Computed values

crystal  symmetry  case  method  remark  result  measured
cubic YLa6Te8  No. 225  -  r2SCAN+rVV10  -  minimum Y–Te interatomic distance 3.15 angstrom; minimum La–Te interatomic distance 3.21 angstrom  -
Hf5AgSn3  P63/mcm  Y substituting for Hf (7-fold site), 1 in 20  r2SCAN+SOC  -  DOS near EF (about ±0.4 eV) 0.648 states/eV per atom  -
germanium-arsenic-tellurium glass (44 at.% Ge, 20 at.% As and 36 at.% Te)  -  -  r2SCAN+rVV10  a learned potential made the glass; this method failed its lab check; its conductivities tend to be low  Allen–Feldman thermal conductivity κAF at 300 K 0.171 W m⁻¹ K⁻¹; thermal diffusivity α at 300 K 0.125 mm²/s  -
tetragonal Pd5NiSe  No. 123  -  r2SCAN  -  ρ × λ (worst axis) 27.3 ×10⁻¹⁶ Ω m²  -
wurtz-stannite MgCu2SiSe4  -  Si antisite on the Mg site  r2SCAN with HSE06 band edges  -  PL band width W(300 K) for electron capture by the +1 state 0.34 eV  -
AgGaSi3H2Br3  P-1  start: r²SCAN  GW (G0W0 from r2SCAN)  -  theoretical E_gap 3.17 eV  -
hexagonal CuCsTe  No. 194  -  PET-OMat-S+D3(BJ) (machine-learned potential)  -  single-crystal elastic constant C44 14.74 GPa; Hill-averaged Poisson ratio 0.236; polycrystalline longitudinal sound velocity 3.163 km/s; polycrystalline shear wave velocity 1.859 km/s; Debye temperature from elastic constants 192.2 K  -
monoclinic Au2InSb  No. 6  -  rev-vdW-DF2  -  atomic volume 22.6 Å3/atom  -
tetragonal Li3NaGeO4  No. 88  -  r2SCAN  -  energy above hull (E_hull) 0.0 meV per atom; E_coh 4.42 eV per atom; ρ 3.10 g cm⁻³  -
tetragonal InTi2ZrB  No. 123  -  r2SCAN  -  plasma energy ħω_p 1.22 eV; root-mean-square Fermi velocity 2.18 ×10⁵ m/s; product of resistivity and mean free path 78.0 ×10⁻¹⁶ Ω m²; lowest Drude plasma frequency 1.21 eV; ħω_p (max) 1.22 eV; best-axis ρλ 77.6 ×10⁻¹⁶ Ω m²  -
monoclinic TeO2  No. 15  -  HSE06+D3  -  theoretical lowest direct bandgap 4.86 eV; theoretical E_gap with SO coupling 3.79 eV; ρ 5.86 g cm⁻³; E_compound − E_competing phases 12 meV per atom  TeO2 (P43212): band gap 3.69 eV (powder, 295 K, diffuse reflectance); TeO2 (alpha-TeO2 (paratellurite), P41212): smallest direct gap 3.79 eV (powder, diffuse reflectance spectroscopy); TeO2 (tetragonal, P41212): density 5.99 g/cm³ (298 K, X-ray density)
rhombohedral Tl3Au3P2  No. 166  -  r2SCAN+rVV10  -  ρ 10.67 g cm⁻³; E_compound − E_competing phases 100 meV per atom; E_coh 3.22 eV per atom; DOS(EF) 0.08 per eV per atom  -
TiH2/4H-SiC(0001) stack  -  -  r2SCAN  -  interfacial energy 0.91 J/m^2  -
tetragonal Al5Sc2Si (111) surface  No. 123  -  r2SCAN+rVV10  -  surface energy per unit area 1.39 J/m^2  -
trigonal Mg5CaAs4  No. 164  +2% biaxial strain in the (0001) plane  PBEsol  -  atomic volume 22.6 Å3/atom  -
monoclinic ZrMnSrN3 (110) surface  No. 11  9.0 Å film  r2SCAN  doubtful  surface energy per unit area 1.08 J/m^2  -
triclinic BiTlNa2I4Br2  No. 1  -  r2SCAN+D4  doubtful: it includes the strain energy of another functional's geometry  formation energy per atom -1.21 eV per atom  -
cubic KSbO3  No. 227  -  r2SCAN  -  minimum Sb–O interatomic distance 1.99 angstrom; minimum K–O interatomic distance 2.65 angstrom  -
tetragonal AlZnAu4Sc2 (101) surface  No. 123  -  r2SCAN  -  surface energy per unit area 1.20 J/m^2  -
ferroelectric orthorhombic ZrO2(110)/cubic NiAl(110) junction  -  -  r2SCAN+rVV10  this method missed its lab check  out-of-plane high-frequency dielectric constant of the film 5.12  -
triclinic Hg2SbI2  No. 2  -  PET-OMat-S+D3(BJ) (machine-learned potential)  -  bulk modulus B 16 GPa  -
rhombohedral Sn2SrAs2  No. 166  -  r2SCAN+rVV10  -  pressure derivative of the highest mode frequency 2.8 cm-1/GPa; mode Grüneisen parameter γ(ω_max) 0.67; minimum mode Grüneisen parameter for frequencies at or above 50 cm-1 0.67; bulk modulus of elasticity 47 GPa  -
orthorhombic RhDyO3  No. 62  -  r2SCAN  -  atomic volume 11.4 Å3/atom  -
Sn2O(CN2)  Pccn  interstitial N, in equilibrium with the phases into which the crystal would decompose  r2SCAN with HSE06 band edges  -  charge-state -1 formation energy (EF at the VB maximum) 3.03 eV; charge-state -3 formation energy (EF at the VB maximum) 4.91 eV  -
triclinic ordered Ga1.5Al0.5O3  No. 2  F-on-O substitution, site 2i at 0.23 0.33 0.39  r2SCAN with HSE06 band edges  further charges may be stable  unpaired electron count at charge +1 0.00; unpaired electron count at charge 0 1  -
stannite SnCdCu2S4  No. 121  Se-on-Cd substitution, 1 in 4  vdW-DF3-opt1  -  theoretical occupied-unoccupied gap 0.125 eV  -
orthorhombic ordered Sn0.5Ge0.5O2  No. 65  at 600 K  r2SCAN  -  lattice thermal conductivity (κl) along [100] 15 W m⁻¹ K⁻¹; lattice contribution to the b-axis thermal conductivity 12 W m⁻¹ K⁻¹; c-axis lattice thermal conductivity 17 W m⁻¹ K⁻¹  -
orthorhombic MoLa3O7  No. 19  at 300 K  r2SCAN+U  -  third- to second-order force ratio F3/F2 in percent at classical thermal displacements 16; percent of heat-carrying phonon scattering due to four-phonon processes 9; tunnelling contribution as a percentage of thermal conductivity 33  -
MgNi4Rh  F-43m  -  r2SCAN  -  plasma energy ħω_p 4.19 eV; root-mean-square Fermi velocity 2.63 ×10⁵ m/s; product of resistivity and mean free path 10.3 ×10⁻¹⁶ Ω m²; transport spin polarisation 45 %  -
tetragonal ordered In0.5Al0.5P  No. 122  -1.5% biaxial strain in the (001) plane  r2SCAN  -  theoretical lowest direct bandgap 2.076 eV  In0.5Al0.5P (zincblende random alloy, F-43m): smallest direct gap 2.6 eV (film, low-temperature optical absorption)
orthorhombic NiCuCaTe3  No. 40  -  r2SCAN  -  atomic volume 26.5 Å3/atom  -
ThPb3  Pm-3m  (111) surface  r2SCAN  -  r2SCAN energy change on adsorption of H2O without dissociation -0.86 eV  -